Task: estimate the GGA-PBEsol result for MgH2 (Pnma) (remark: doubtful).
Answer: mean linear expansion coefficient α at 300 K 24.69 ppm/K, Grüneisen parameter at 300 K 2.003, heat capacity Cp at 300 K 37.35 J/(mol K) and absolute entropy at 298.15 K 33.03 J/(mol K)
Experiment gives MgH2 (P42/mnm) a heat capacity of 35.4 J/(mol K) (single crystal, 298 K) and a standard entropy of 31.1 J/(mol K) (single crystal, 298 K).

Q: What does r²SCAN give for BaRuGa3 (Pm-3m)?
A: The energy above hull (E_hull) is 0.0 meV/atom, the energy of cohesion is 3.90 eV atom⁻¹, the Fermi-level density of states is 0.56 per eV per atom, the Sommerfeld parameter γ from the bare DOS at EF is 6.60 mJ/(mol K²) and the ρ_calc is 6.58 g/cm^3.

Q: What does r2SCAN+rVV10 give for Mo2Te3Se (P-6m2)?
A: The S_vib(50 K) is 21.0 J/(mol K), the S_vib(100 K) is 67.8 J/(mol K), the S_vib(200 K) is 147.6 J/(mol K), the S_vib(298 K) is 201.6 J/(mol K), the S_vib(600 K) is 303.0 J/(mol K) and the S_vib(1000 K) is 378.6 J/(mol K).

Q: What does r²SCAN give for YCu2 (P6/mmm)?
A: The energy above hull (E_hull) is 9 meV/atom, the energy of cohesion is 4.21 eV atom⁻¹, the Fermi-level density of states is 0.51 per eV per atom, the Sommerfeld parameter γ from the bare DOS at EF is 3.60 mJ/(mol K²) and the ρ_calc is 6.57 g/cm^3.
In experiments on YCu2 (Imma), the Sommerfeld coefficient is 6.69 mJ/(mol K²) (polycrystal, heat capacity fit).

Q: What does r2SCAN+rVV10 give for La5ZnSe4 (I4/mmm)?
A: The energy above hull (E_hull) is 37 meV/atom, the energy of cohesion is 5.21 eV atom⁻¹, the Fermi-level density of states is 0.61 per eV per atom, the Sommerfeld parameter γ from the bare DOS at EF is 14.5 mJ/(mol K²) and the ρ_calc is 6.27 g/cm^3.

Q: What does PBEsol+DMFT give for PdNi2Al (P4/mmm) (uniaxially strained by -0.5% along [001])?
A: The electronic specific-heat coefficient γ is 22.068 mJ/(mol K²).

Task: estimate the r2SCAN+rVV10 result for La6Bi5Se (C2/m).
Answer: energy above hull (E_hull) 5 meV/atom, energy of cohesion 4.86 eV atom⁻¹, Fermi-level density of states 0.24 per eV per atom, Sommerfeld parameter γ from the bare DOS at EF 6.8 mJ/(mol K²), ρ_calc 7.74 g/cm^3 and formation energy with SOC -1.450 eV atom⁻¹

Q: What does r²SCAN give for Sr2MnReN4 (Pmmn)?
A: The energy above hull (E_hull) is 35 meV/atom, the energy of cohesion is 4.99 eV atom⁻¹, the Fermi-level density of states is 0.22 per eV per atom, the Sommerfeld parameter γ from the bare DOS at EF is 4.24 mJ/(mol K²), the ρ_calc is 6.23 g/cm^3 and the formation energy with SOC is -0.795 eV atom⁻¹.

Q: What does r²SCAN give for SrPuO4 (C2/m)?
A: The S_vib(50 K) is 9.0 J/(mol K), the S_vib(100 K) is 33.0 J/(mol K), the S_vib(200 K) is 85.8 J/(mol K), the S_vib(298 K) is 129.6 J/(mol K), the S_vib(600 K) is 222.6 J/(mol K) and the S_vib(1000 K) is 296.4 J/(mol K).

Q: What does r²SCAN give for Sc2Pd3Zn4 (C2/m)?
A: The energy above hull (E_hull) is 30 meV/atom, the energy of cohesion is 3.53 eV atom⁻¹, the Fermi-level density of states is 0.29 per eV per atom, the Sommerfeld parameter γ from the bare DOS at EF is 6.21 mJ/(mol K²) and the ρ_calc is 7.96 g/cm^3.

Q: What does r²SCAN give for Hf3Cu2Ge3 (Cmcm)?
A: The energy above hull (E_hull) is 27 meV/atom, the energy of cohesion is 5.37 eV atom⁻¹, the Fermi-level density of states is 0.43 per eV per atom, the Sommerfeld parameter γ from the bare DOS at EF is 8.16 mJ/(mol K²), the ρ_calc is 11.18 g/cm^3 and the formation energy with SOC is -0.556 eV atom⁻¹.

Q: What does r²SCAN give for AgIn2 (Fm-3m)?
A: The lowest zone-center optical phonon frequency (negative if imaginary) is 103.7 cm^-1, the mean linear expansion coefficient α at 300 K is 21.33 ppm/K, the Grüneisen parameter at 300 K is 2.075, the heat capacity Cp at 300 K is 77.07 J/(mol K) and the absolute entropy at 298.15 K is 143.25 J/(mol K).

Q: What does r²SCAN give for Li3Sc2PaS6 (C2/m)?
A: The energy above hull (E_hull) is 41 meV/atom, the energy of cohesion is 4.97 eV atom⁻¹, the Fermi-level density of states is 0.36 per eV per atom, the Sommerfeld parameter γ from the bare DOS at EF is 10.2 mJ/(mol K²), the ρ_calc is 3.91 g/cm^3 and the formation energy with SOC is -1.893 eV atom⁻¹.

Q: What does r²SCAN give for Zr12TiAl3 (P4/mmm)?
A: The energy above hull (E_hull) is 31 meV/atom, the energy of cohesion is 5.44 eV atom⁻¹, the Fermi-level density of states is 0.91 per eV per atom, the Sommerfeld parameter γ from the bare DOS at EF is 34.4 mJ/(mol K²) and the ρ_calc is 5.97 g/cm^3.

Task: estimate the r2SCAN+rVV10 result for Cs4Ce3AgS8 (R-3m).
Answer: energy above hull (E_hull) 63 meV/atom, energy of cohesion 4.48 eV atom⁻¹, Fermi-level density of states 0.92 per eV per atom, Sommerfeld parameter γ from the bare DOS at EF 34.6 mJ/(mol K²) and ρ_calc 4.61 g/cm^3

Q: What does PBEsol+DMFT at 600 K with a fixed double counting give for ScCoGa4 (Cmcm)?
A: The share of the density of states projected onto magnetic ions at the poorer gap edge in dynamical mean-field theory (0 if there is no gap or a wide band sets it) is 0.00 % and the electronic heat capacity coefficient by DMFT is 6.18 mJ/(mol K²).

Q: What does r²SCAN give for PdPtS2 (Pmna)?
A: The S_vib(50 K) is 12.4 J/(mol K), the S_vib(100 K) is 36.0 J/(mol K), the S_vib(200 K) is 78.4 J/(mol K), the S_vib(298 K) is 111.2 J/(mol K), the S_vib(600 K) is 175.6 J/(mol K) and the S_vib(1000 K) is 225.6 J/(mol K).

Task: estimate the PBEsol+DMFT result for V2Se (P4/nmm) (uniaxially strained by +0.8% along [001]).
Answer: electronic specific-heat coefficient γ 8.052 mJ/(mol K²)

Task: estimate the PBEsol+DMFT result for the (10-10) surface of LaNi2Ga (P63/mmc) (3.6 Å film).
Answer: electronic specific-heat coefficient γ 6.848 mJ/(mol K²)

Task: estimate the PBEsol+DMFT result for NbP (Pnma) (keeping the WP lattice).
Answer: electronic specific-heat coefficient γ 1.456 mJ/(mol K²)
Measurements on NbP (I41md) find a Sommerfeld coefficient of 0.15 mJ/(mol K²) (below 10 K, from the heat capacity, on a single crystal).

Q: What does r²SCAN give for β′-AgZn (Pm-3m)?
A: The energy above hull (E_hull) is 17 meV/atom, the energy of cohesion is 2.20 eV atom⁻¹, the Fermi-level density of states is 0.23 per eV per atom, the Sommerfeld parameter γ from the bare DOS at EF is 1.10 mJ/(mol K²) and the ρ_calc is 9.29 g/cm^3.

Task: estimate the r²SCAN result for Zr6NiAs2 (P-62m).
Answer: energy above hull (E_hull) 2 meV/atom, energy of cohesion 5.77 eV atom⁻¹, Fermi-level density of states 0.73 per eV per atom, Sommerfeld parameter γ from the bare DOS at EF 15.57 mJ/(mol K²) and ρ_calc 7.15 g/cm^3

Task: estimate the r2SCAN+rVV10 result for La4BiTeS2 (Imma).
Answer: energy above hull (E_hull) 45 meV/atom, energy of cohesion 5.50 eV atom⁻¹, Fermi-level density of states 0.50 per eV per atom, Sommerfeld parameter γ from the bare DOS at EF 9.52 mJ/(mol K²), ρ_calc 6.64 g/cm^3 and formation energy with SOC -1.983 eV atom⁻¹

Task: estimate the r²SCAN result for SrCu4Sn2 (I4/mcm).
Answer: Cv(50 K) 72.1 J/(mol K), Cv(100 K) 131.6 J/(mol K), Cv(200 K) 161.7 J/(mol K), Cv(298 K) 168.7 J/(mol K), Cv(600 K) 172.9 J/(mol K) and Cv(1000 K) 174.3 J/(mol K)

Q: What does r²SCAN give for CeCo12B6 (R-3m)?
A: The energy above hull (E_hull) is 0.0 meV/atom, the energy of cohesion is 5.40 eV atom⁻¹, the Fermi-level density of states is 0.47 per eV per atom, the Sommerfeld parameter γ from the bare DOS at EF is 21.1 mJ/(mol K²) and the ρ_calc is 8.11 g/cm^3.
Experiment gives it a Sommerfeld coefficient of 115 mJ/(mol K²) (specific heat).

Q: What does PBEsol+DMFT at 600 K with a fixed double counting give for Fe2Co2Al7 (C2/m)?
A: The share of the density of states projected onto magnetic ions at the poorer gap edge in dynamical mean-field theory (0 if there is no gap or a wide band sets it) is 0.00 % and the electronic heat capacity coefficient by DMFT is 40.0 mJ/(mol K²).

Q: What does PET-MAD corrected by r2SCAN, by thermodynamic integration give for Y2ZrN3 (P-3m1)?
A: The enthalpy of fusion from a DFT-corrected potential is 308.4 kJ/mol, the volume change on melting (DFT-corrected potential) is 21.8 % and the melting point is 3214 K.

Task: estimate the PET-OMAD-S (machine-learned potential) result for CsCl-type MgY.
Answer: mean linear expansion coefficient α at 300 K 15.63 ppm/K, Grüneisen parameter at 300 K 1.283, heat capacity Cp at 300 K 48.44 J/(mol K) and absolute entropy at 298.15 K 73.60 J/(mol K)

Q: What does r²SCAN give for MgIrPdZn (F-43m)?
A: The energy above hull (E_hull) is 50 meV/atom, the energy of cohesion is 4.06 eV atom⁻¹, the Fermi-level density of states is 0.32 per eV per atom, the Sommerfeld parameter γ from the bare DOS at EF is 3.04 mJ/(mol K²), the ρ_calc is 11.3 g/cm^3 and the formation energy with SOC is -0.445 eV atom⁻¹.

Task: estimate the r²SCAN result for V5Fe6Ga (Immm).
Answer: energy above hull (E_hull) 94 meV/atom, energy of cohesion 4.59 eV atom⁻¹, Fermi-level density of states 0.98 per eV per atom, Sommerfeld parameter γ from the bare DOS at EF 27.7 mJ/(mol K²) and ρ_calc 7.22 g/cm^3

Q: What does PBEsol+DMFT give for Y2ScNi9 (R-3m) (3 GPa)?
A: The electronic specific-heat coefficient γ is 42.66 mJ/(mol K²).

Task: estimate the r2SCAN+rVV10 result for Y6SnSe5 (C2/m).
Answer: energy above hull (E_hull) 4 meV/atom, energy of cohesion 5.46 eV atom⁻¹, Fermi-level density of states 0.39 per eV per atom, Sommerfeld parameter γ from the bare DOS at EF 10.9 mJ/(mol K²), ρ_calc 5.86 g/cm^3 and formation energy with SOC -1.875 eV atom⁻¹